formula & space group & system & theory & result & experiment \\
\hline
NaCuTe & P4/nmm & - & HSE06 + spin-orbit coupling & a-axis Seebeck coefficient αa (undoped, T = 900 K) -411 μV K⁻¹; intrinsic c-axis thermopower at 900 K -768 μV K⁻¹ & - \\
Mo5Cr4 & I4/mmm, No. 139 & - & PBEsol & E_form 0.10 eV/atom & - \\
Cs2AgAcI6 & P-3m1, No. 164 & - & r2SCAN+rVV10 & ΔE_hull 53 meV atom⁻¹; atomisation energy per atom 3.21 eV/atom; ρ 4.99 g cm⁻³; energy of formation including the spin-orbit interaction -1.471 eV/atom & - \\
double perovskite strontium aluminum niobate & - & - & r2SCAN+rVV10 & computed Eg 3.50 eV & - \\
Li3SbSe4 & P-43m, No. 215 & - & r²SCAN & ρ 3.003 g cm⁻³; average nearest-neighbor distance ⟨dNN⟩ 2.547 angstrom; lattice parameter along the a axis 6.329 angstrom; average nearest-neighbor distance at the 4-coordinate Sb site 2.477 angstrom & - \\
LiGaO2 & Pna21 & - & rev-vdW-DF2 & E_form -2.14 eV/atom & - \\
NiInO3 & Pnma, No. 62 & - & r2SCAN+U & average volume of nickel atoms by Bader partitioning 7.4 Å³; average volume of indium atoms by Bader partitioning 11.2 Å³; average volume of oxygen atoms by Bader partitioning 10.7 Å³ & - \\
Ni(001) on HfO2(101) (tetragonal zirconia structure) & - & - & r2SCAN+rVV10 & film–substrate separation 1.55 angstrom & - \\
zinc-blende gallium mononitride & F-43m, No. 216 & +2.25% uniaxial strain along [111] & PET-OMat-S (machine-learned potential) & volume per atom 11.9 Å³/atom & unstrained GaN (P63mc): volume = 11.52 Å³/atom (diffraction) \\
Ba3Cu4Al4 & I-43m & - & r²SCAN & Ba 5p orbital occupancy per atom 5.9; occupied Ba 5p band centre relative to EF -13.76 eV; Cu 3d orbital occupancy per atom 9.8; occupied Cu 3d band centre relative to EF -3.14 eV; Al 3p orbital occupancy per atom 2.8; occupied Al 3p band centre relative to EF -2.44 eV & - \\
Cs3AuSe2 & R-3c, No. 167 & - & r2SCAN+rVV10 & shear modulus G 4.3 GPa; Young's modulus 12.0 GPa; Poisson's ratio 0.38; ρ 4.84 g cm⁻³; bulk modulus 16.9 GPa; universal anisotropy index A^U 0.00 & - \\
ilmenite-type CaSnO3(0001)/monoclinic SrGa4O7(100) junction & - & - & r2SCAN+rVV10 with HSE06 band edges & valence band offset Ev(film) − Ev(substrate) -0.63 eV; conduction band offset Ec(film) − Ec(substrate) -0.20 eV & - \\